MgZnO2 (No. 115), ε_biax = -2% in the (001) plane / vdW-DF-C09 / cell volume per atom: 11.9 A^3/atom
Tl4ZnCl6 (No. 9) / r2SCAN+rVV10 / cell volume per atom: 28.6 A^3/atom
CaIr2Al3 (No. 123) / rev-vdW-DF2 / cell volume per atom: 16.6 A^3/atom
Hf2ZrNiSi4 (Pmm2) / PET-OMat-S (machine-learned potential) / cell volume per atom: 16.5 A^3/atom
HgIn2PbBr4 (No. 12) / HSE06 / cell volume per atom: 35.4 A^3/atom
MgSeS (S fraction 0.511) (No. 216), configurationally random alloy / r2SCAN+rVV10 / cell volume per atom: 24.2 A^3/atom
ScZrMoO6 (P42nm) / r2SCAN+U / cell volume per atom: 12.0 A^3/atom
Zr5Ti7O24 (No. 3) / r2SCAN / cell volume per atom: 11.0 A^3/atom
Ti2PdSi2 (No. 71) / PET-OMAD-S (machine-learned potential) / cell volume per atom: 14.7 A^3/atom
CaMgSn2O6 (P4/mmm) / r2SCAN / cell volume per atom: 12.8 A^3/atom
SrBi2O6 (No. 162) / MS-PBEl / cell volume per atom: 16.8 A^3/atom [measured: volume = 15.77 Å³/atom (diffraction)]
NaPu2F7 (No. 166) / r2SCAN / cell volume per atom: 15.8 A^3/atom
CuAgIn2S2Se2 (No. 1) / PET-OMAD-S (machine-learned potential) / cell volume per atom: 23.9 A^3/atom
In5AlP5Sb (No. 25) / MACE-MPA-0 (machine-learned potential) / cell volume per atom: 26.9 A^3/atom
YNiZnGe2 (I-4m2) / r2SCAN / cell volume per atom: 16.8 A^3/atom
SrCa3As2 (Immm) / PBEsol / cell volume per atom: 27.6 A^3/atom
AgV2AsO8 (P-3m1) / r2SCAN / cell volume per atom: 13.5 A^3/atom
ZrGeO4 (zirconium germanate) (No. 14) / rigid-ion Morse (force field) / cell volume per atom: 11.0 A^3/atom [measured: ZrGeO4 (I41/a): volume = 10.41 Å³/atom (diffraction)]
Bi2MoO6 (No. 14) / PBE+D3 (remark: D3 may have made this false) / cell volume per atom: 15.1 A^3/atom [measured: Bi2MoO6 (Pca21): volume = 13.62 Å³/atom (diffraction)]
Sr4Ni3O9 (P321) / r2SCAN+U / cell volume per atom: 12.5 A^3/atom
InGa3As4 (No. 215) / r2SCAN / cell volume per atom: 24.1 A^3/atom
CsUBr6 (cesium hexabromouranate(V)) (No. 166) / r2SCAN+U / cell volume per atom: 39.6 A^3/atom
InAlPAs (No. 156) / PBEsol / cell volume per atom: 24.0 A^3/atom
CsCu4S3 (No. 123) / r2SCAN / cell volume per atom: 18.9 A^3/atom